Reported measurements

Li3Bi (Fm-3m, 16 atoms per cell, powder X-ray diffraction) | experimental | unit cell volume 301.6 Å³
EuHg3 (Ni3Sn type, P63/mmc, 8 atoms per cell) | experimental | unit cell volume 202.8 Å³
DyRh2Ge2 (CeAl2Ga2 type, I4/mmm, Z = 2) | experimental | unit cell volume 172.7 Å³
YbCuGe (alloy, P63/mmc, 6 atoms per cell, powder X-ray diffraction) | experimental | unit cell volume 106 Å³